1. La8RuIrPt2 (P2/m), Ga_Pt defect, 1 of 8 replaced: HSE06 energy of substitution 2.28 eV
2. CaLaAsSe (R3m): SevenNet-l3i5 (machine-learned potential) incompressibility 50 GPa
3. SrPdAgGa<sub>2</sub> (I-4m2, no. 119): r2SCAN occupation n_4d per Pd atom 9.4, palladium 4d band centre (filled states only, Fermi level at zero) -3.08 eV, occupation n_4d per Ag atom 9.7, silver 4d band centre (filled states only, Fermi level at zero) -5.37 eV, occupation n_4s per Ga atom 1.4, gallium 4s band centre (filled states only, Fermi level at zero) -6.47 eV
4. Ga<sub>3</sub>Al<sub>3</sub>Sb<sub>2</sub>PAs<sub>3</sub> (Cm, no. 8), uniaxial strain ε = +1.5% along [100]: PBEsol hole eff. mass (directional harmonic avg.) 0.161 m_0, E(ε) − E(0) 1.651 meV per atom, uniaxial stress σ (positive in tension) 1.511 GPa
5. Ba<sub>2</sub>BiInS<sub>5</sub> (Cmc2<sub>1</sub>, no. 36), (0 1 0)-oriented surface: r2SCAN surface ionization energy 5.79 eV
6. In<sub>4</sub>Al<sub>3</sub>As<sub>4</sub>P<sub>3</sub> (R3m, no. 160): PBEsol hole eff. mass (directional harmonic avg.) 0.139 m_0
7. KGd(CO<sub>3</sub>)<sub>2</sub> (C2/c, no. 15): r2SCAN average Bader volume per K atom 19.4 Å^3, average Bader volume per Gd atom 14.2 Å^3, average Bader volume per C atom 3.2 Å^3, average Bader volume per O atom 15.6 Å^3
8. MgPt<sub>5</sub>P (P4/mmm, no. 123), (0 0 1)-oriented surface, terminated by half a layer of P over 2 Pt: r2SCAN E<sub>vac</sub> − E<sub>F</sub> 5.38 eV
9. glassy Al<sub>2</sub>SiO<sub>5</sub>, Cr substituting for Al: HSE06 (remark: this method failed its lab check; a learned potential made the glass; HSE06 spreads holes too much in silica) std. dev. of the +2/+1 charge transition level (above VBM, over sites) 0.46 eV, std. dev. of the +1/0 charge transition level (above VBM, over sites) 0.50 eV, std. dev. of the 0/-1 charge transition level (above VBM, over sites) 0.44 eV
10. LiHgBr<sub>3</sub> (C2/m, no. 12), -0.5% (001) biaxial strain: PBEsol+D3(BJ) E(ε) − E(0) 0.114 meV per atom, average in-plane stress (tensile positive) -0.150 GPa
11. Bi2Se3 on MoSe2: r2SCAN+rVV10 interfacial binding energy (E<sub>b</sub>) 15.19 meV Å⁻², interface spacing 3.449 angstrom
12. Hf4CoCu (P4/mmm): r2SCAN bare intraband plasma frequency ħω_p 3.73 eV, minimum unscreened ħω_p over polarizations 2.94 eV, lowest bulk plasmon energy 16.55 eV, solar energy absorption of an opaque layer 43 %, light transmittance τ<sub>v</sub> of a 10 nm layer 22 %, hyperbolic spectral bandwidth Δ(ħω) 0.00 eV
13. Sr8Ga2Sn (C2/m): r2SCAN Ga-site V<sub>zz</sub> -4.35 ×10²¹ V/m², Ga quadrupolar asymmetry parameter η<sub>Q</sub> 0.78, magnitude of the Ga quadrupole coupling constant 18.0 MHz, highest Ga NQR frequency 9.86 MHz, Sn-site V<sub>zz</sub> 7.63 ×10²¹ V/m², Sn quadrupolar asymmetry parameter η<sub>Q</sub> 0.03
14. Sr<sub>2</sub>Ag<sub>4</sub>SnSb<sub>3</sub> (P-4m2, no. 115): r2SCAN+rVV10 occupation n_5s per Sb atom 1.7, antimony 5s band centre (filled states only, Fermi level at zero) -9.49 eV, occupation n_5p per Sb atom 4.2, antimony 5p band centre (filled states only, Fermi level at zero) -2.75 eV
15. HgCrNpO<sub>6</sub> (C2/c, no. 15): r2SCAN shifted to the HSE06 gap refractive index (589 nm, 33° from c) 2.30, n<sub>b</sub>(589 nm) 2.84, refractive index n at 32° from [100] (λ = 589 nm) 2.89
16. SrCuIn<sub>3</sub> (I4mm, no. 107): HSE06 ΔE<sub>f</sub> -0.35 eV per atom
17. CsAuSiP<sub>2</sub> (Cmme, no. 67): r2SCAN calculated band-gap energy 0.56 eV
18. Rb<sub>2</sub>NaMnH<sub>6</sub> (P-3m1, no. 164): BLYP largest atomic spin magnetic moment 1.546 μ_B
19. omega-Nb: HSE03 lowest optical phonon frequency at Γ (imaginary shown as negative) -164.3 1/cm
20. Cu<sub>16</sub>In<sub>8</sub>Al<sub>7</sub>SbS<sub>32</sub> (P-4, no. 81): r2SCANh net magnetic moment μ 0.00 μ_B/atom
21. telluronevskite (Bi<sub>3</sub>TeSe<sub>2</sub>): r2SCAN+rVV10 average Bader volume per Bi atom 28.9 Å^3, average Bader volume per Te atom 39.0 Å^3, average Bader volume per Se atom 32.2 Å^3
22. Al7Au3Pr (R-3c): r2SCAN DOS(E<sub>F</sub>) 0.18 per eV per atom
23. SrCa<sub>5</sub>Bi<sub>6</sub> (P2/m, no. 10): r2SCAN+rVV10 Sr-site V<sub>zz</sub> 2.50 ×10²¹ V/m², Sr quadrupolar asymmetry parameter η<sub>Q</sub> 0.86, magnitude of the Sr quadrupole coupling constant 18.4 MHz, highest Sr NQR frequency 2.88 MHz
24. rhombohedral AgBiSe<sub>2</sub> (R-3m, no. 166), pressurized to 3 GPa: MN12-L calculated min. direct gap 1.265 eV
25. BaTe<sub>3</sub>O<sub>8</sub> (P4<sub>2</sub>/m, no. 84): r2SCAN+rVV10 net magnetic moment μ 0.00 μ_B/atom
26. BaZnAsF (P4/nmm, no. 129), at 300 kelvin: r2SCAN phononic part of the thermal conductivity for heat flow along the crystallographic a axis 4.6 W m-1 K-1, κ<sub>L</sub> along b 4.6 W m-1 K-1, κ<sub>ph</sub> ∥ c 3.2 W m-1 K-1
27. Ag<sub>3</sub>GeF<sub>7</sub> (R3m, no. 160), uniaxial strain ε = -1.5% along [11-20]: evGW@r2SCAN calculated min. direct gap 4.402 eV
28. MnFe<sub>3</sub>PtPd (Pmm2, no. 25): r2SCAN+rVV10 net magnetic moment μ 2.28 μ_B/atom
29. NaO4I (C2/c), (001) surface, 8.8 Å film: PBEsol calculated band-gap energy 2.13 eV
30. CaMnO<sub>3</sub> (Pnma, no. 62): r2SCAN+U pressure coefficient dω/dp of the highest optical phonon 7.3 cm-1/GPa, −d ln ω<sub>max</sub>/d ln V 1.85, lowest Grüneisen parameter among modes from 50 cm-1 upward 0.82, K 194 GPa [expt.: bulk modulus = 195 GPa (orthorhombic perovskite, 300 K, synchrotron powder XRD in diamond anvil cell)]
31. Al<sub>4</sub>As<sub>2</sub>S<sub>3</sub> (Cmc2<sub>1</sub>, no. 36), start: r²SCAN, carriers: electrons: G₀W₀@r2SCAN, with spin-orbit coupling where it matters, at 300 K conduction-band density of states mass from G₀W₀ 1.92 m_0
32. WNi<sub>2</sub> (Immm, no. 71), +2% (001) biaxial strain: HSE06 lowest optical phonon frequency at Γ (imaginary shown as negative) 127.9 1/cm